At the r2SCAN+rVV10 level, Bi2AuO2I3 [Cmme] shows a volume of 26.1 Å³ per atom.

In the lab, Sr2GeSe4 (Ama2) shows a volume of 28.70 Å³/atom (diffraction). According to r2SCAN+rVV10, γ-Sr2GeSe4 has a volume of 28.7 Å³ per atom.

At the DFT (PBE) level, AlGa2NAs2 [I-4m2, No. 119] shows a volume of 19.3 Å³ per atom.

At the WC level, ZrInN2 [P4/nmm] (2 + 2 superlattice) shows a volume of 12.2 Å³ per atom.